Simulation summary

Sn2GeSe3 (P3m1, #156), neutral Se antisite on the Sn site (SeSn) (site 2 of 2), 24-atom cell, from the pure elements by PBEsol => formation energy 1.87 eV
hcp Ta by EAM (force field) (remark: doubtful: it relaxed to a cell whose proportions differ from the given one's by over 8%) => volume 17.7 Å³ per atom; vs lab value: Ta (P-421m): volume = 18.44 Å³/atom (295 K, diffraction)
hexagonal La(0001)/cubic BaS(100) interface by r2SCAN+rVV10 => shortest distance across 2.91 Å, interface dipole 1.27 eV
Sc3NiRu2Ga3 (P-62m, #189) by r2SCAN => states at the Fermi level per eV per atom of its element (Sc 3d) 0.67, states at the Fermi level per eV per atom of its element (Ni 3d) 0.47, states at the Fermi level per eV per atom of its element (Ru 4d) 0.69, states at the Fermi level per eV per atom of its element (Ga 4s) 0.043, states at the Fermi level per eV per atom of its element (Ga 4p) 0.56
Ti5Fe4Pd (P4/mmm) by r2SCAN => resistivity times mean free path along worst axis 127 ×10⁻¹⁶ Ω m²
Bi14Mo5O36 (C2, #5), H interstitial (H(i)), in the growth that favours it most by r2SCAN with HSE06 band edges (remark: further charges may be stable) => formation energy with Fermi level at valence band top (charge +1) -1.53 eV, formation energy with Fermi level at valence band top (charge 0) 1.30 eV, formation energy with Fermi level at valence band top (charge -1) 4.13 eV
BaNiTiS3 (Cmcm, #63) by r2SCAN+SOC => orbital moments (spins along b, Ti) 0.001 μB, orbital moments (spins along c, Ti) -0.003 μB
SrGa2Si2O8 feldspar by r2SCAN => strongest infrared line 901 cm-1, strongest infrared line's intensity 1500 km/mol, total infrared intensity 8050 km/mol, highest polar longitudinal frequency 1101 cm-1
B5N2P2As (I-4m2, #119) by optB88-vdW => electron effective mass 0.29 electron masses
CsPb2GaF8 (P-1) by r2SCAN => electrons per atom (filled shells, Cs 5p) 5.9, band centre from the valence band top (filled shells, Cs 5p) -5.17 eV, electrons per atom (filled shells, Pb 6s) 1.9, band centre from the valence band top (filled shells, Pb 6s) -4.31 eV, electrons per atom (filled shells, Pb 6p) 0.7, band centre from the valence band top (filled shells, Pb 6p) -2.86 eV
V4PtGa (Cmc21) by r2SCAN => permittivity at 633 nm (ε1) 2.6, permittivity at 633 nm (ε2) 32
C26H30N2NiO4P2S4 (P-1, #2) by r2SCAN+rVV10 => magnetic moment 0.03 μB per atom
Nb12RuSn3 (Pmmm, #47) by r2SCAN => colour CIELAB (L*) 83, colour CIELAB (a*) 1, colour CIELAB (b*) 5, colour CIELAB (C*) 5
AgAlSiSe4 (I-4, #82), Si-site vacancy (VSi), in the growth that favours it most by r2SCAN+rVV10 with HSE06 band edges (remark: further charges may be stable) => formation energy with Fermi level at valence band top (charge -3) 7.63 eV, formation energy with Fermi level at valence band top (charge -4) 10.32 eV
In2SbGaAlAs5 (Cm, #8), +1.5% uniaxial strain along [001] by PBEsol => lowest optical phonon at the zone centre (negative if imaginary) 40.11 cm⁻¹
TaPd(110) surface (P4/mmm, #123), 5.9 Å film by AM05 (remark: doubtful: it includes the strain energy of another functional's geometry) => surface energy 2.66 J/m²
CdAs2 (I4122, #98) by r2SCAN+rVV10 => specific heat at 300 K 0.273 J/(g K)
La5Rh2Ge (Fmmm), neutral La-on-Rh antisite, 32-atom cell by r2SCAN+SOC => density of states within about 0.4 eV of the Fermi level 0.921 states/eV per atom
ZrCdMg2 (P4/mmm, #123) by PET-MAD-S 1.6 (machine-learned potential) (remark: without LO-TO splitting) => highest zone-center phonon 268 cm⁻¹
Ruddlesden-Popper SrLa2Al2O7 (I4/mmm), O vacancy, site 2b at 0 0 0.5 by r2SCAN with HSE06 band edges (remark: further charges may be stable) => unpaired electrons (charge +2) 0.00, unpaired electrons (charge +1) 1, unpaired electrons (charge 0) 0.00
MoSeS (P-3m1, #164) by r2SCAN+rVV10 => distance to the next valence band 0.61 eV
cubic BaZrO3 (Pm-3m), -3% biaxial strain in the (110) plane, other dimensions held by SevenNet-l3i5+D3(BJ) (machine-learned potential) => energy relative to the unstrained cell 33.46 meV/atom, mean in-plane stress, positive in tension -12.64 GPa
Ba4Ti3O10 (Fmm2, #42), Ba-site vacancy (VBa), site 8c at 0 0.2 0.0 by r2SCAN with HSE06 band edges (remark: further charges may be stable) => transition level above valence band (+2/0) 0.64 eV, transition level below conduction band (+2/0) 3.20 eV, transition level above valence band (0/-2) 0.67 eV, transition level below conduction band (0/-2) 3.18 eV
Na6PbO5 (I4mm) by r2SCAN => gap slope with pressure 59.9 meV/GPa, calculated gap slope with log volume -4.04 eV, calculated least direct gap slope with log volume -4.04 eV, hydrostatic bulk modulus 67.5 GPa
PbCuAsS3 (Pmn21) by HSE06+D3 (remark: of the electrons alone, at long wavelengths) => refractive index 2.88, birefringence 0.0911
alpha-KB3H8 by r2SCAN => electron mass (at 19° from [101]) 1.2 m_e, electron mass (along b) 1.3 m_e, electron mass (at 21° from a) 2.2 m_e
Sr4Cu2Mn3O8Se2 (I4/mmm, #139) by r2SCAN => volume 14.1 Å³ per atom
MgPdC (P-3, #147) by r2SCAN => magnetic moment 0.00 μB per atom
CaLiScIn (F-43m, #216) by r2SCAN => lattice constant a 7.343 Å, density 3.470 g/cm³, mean distance to the nearest neighbour 3.179 Å
BaTi2O5 (C2, #5) by r2SCAN => largest Pockels coefficient 13.3 pm/V, largest n3r 143 pm/V, largest n3r over the permittivity along the field 3.98 pm/V
rocksalt ZrN by PBEsol => shear modulus 161 GPa, Young's modulus 404 GPa; vs lab value: shear modulus = 160 GPa, Young's modulus = 510 GPa (fcc)
K2ZnPo2 (Ibam, #72) by r2SCAN+rVV10 => nearest neighbours (Zn–Po) 2.78 Å, nearest neighbours (K–Zn) 3.51 Å